## ferrite (iron)
MS2 results
spin moment of Fe: 2.04 μB
measured: ordered moment 2.2 μB (for Fe, polarized neutron diffraction)

## Ca2Fe2O5 [Pnma]
LAK results
spin moment of Fe: 3.85 μB
measured: ordered moment 4.5 μB (for Fe, 4.2 K)

## iron orthogermanate [Fd3̄m]
revPBE+D3 results
remark: D3 may have made this false
spin moment of Fe: 3.41 μB
measured: ordered moment 4.05 μB (for Fe, the largest amplitude of a modulated moment, at 1.8 K, by neutron diffraction, on a powder)